DFT results

trigonal Cs6O2Te (space group P-31m, #162)
functional: r2SCAN+rVV10
net spin moment: 0.0 μB/atom

α-MgH2 (space group P42/mnm)
functional: DFT-PBEsol
second-order elastic constant C33: 132.0 GPa
second-order elastic constant C44: 36.46 GPa
Hill-averaged Poisson ratio: 0.239
polycrystalline longitudinal sound velocity: 8.092 km s⁻¹
aggregate shear-wave velocity VS: 4.741 km s⁻¹
elastic Debye temperature θD: 725.9 K

BaRu2P2 (space group I4/mmm)
functional: DFT-PBEsol
mean density of states in a window of roughly ±0.2 eV centred on EF: 0.323 states/eV per atom
unscreened plasma energy averaged over polarisation directions: 3.382 eV
intraband plasma frequency ωp (E ∥ ab): 3.600 eV
intraband plasma frequency ωp (E ∥ c): 2.899 eV
bulk resistivity × MFP, directional mean: 22.89 10⁻¹⁶ Ω m²
in-plane ρλ product: 20.92 10⁻¹⁶ Ω m²

fluorite CdF2, (001) biaxial strain, ε = +0.75%
functional: DFT-PBEsol
average volume per atom: 13 Å3/atom
lab value: unstrained CdF2 (Fm-3m): volume = 13.03 Å³/atom (diffraction)

NiAs-type NiSe
functional: DFT (r2SCAN)
bulk resistivity × MFP, directional mean: 9.402 10⁻¹⁶ Ω m²
in-plane ρλ product: 12.42 10⁻¹⁶ Ω m²
ρλ along the c-axis: 6.329 10⁻¹⁶ Ω m²
Hill-averaged Poisson ratio: 0.404
polycrystalline longitudinal sound velocity: 4.610 km s⁻¹
aggregate shear-wave velocity VS: 1.853 km s⁻¹

tetragonal HfVGe2 (space group P4/mmm, #123)
functional: DFT-PBE
remark: not the ground state
calculated energy band gap: 0.0 eV

CaAuSn (space group F-43m)
functional: DFT (r2SCAN)
average volume per atom: 26 Å3/atom
lab value: CaAuSn (Pnma): volume = 23.54 Å³/atom (diffraction)

Sn2P2S6 (space group Pc)
functional: r2SCAN+rVV10
ΔEf: -0.4 eV/atom

CeGaSbO6 (space group P312)
functional: hybrid DFT (HSE06)
calculated minimum vertical gap between the valence and conduction bands: 3.43 eV

Al (space group Fm-3m)
functional: PET-OMAD-S (machine-learned potential)
average volume per atom: 16 Å3/atom
lab value: volume = 16.60 Å³/atom (diffraction)

hcp Mg
functional: PET-OMAD-S (machine-learned potential)
bulk elastic modulus: 35 GPa
lab value: bulk modulus = 35.6 GPa (experimental value quoted from the AIP Handbook)

C (space group Fd-3m), neutral C interstitial, 32-atom cell, from the pure elements
functional: DFT-PBE
ΔEf: 11.3 eV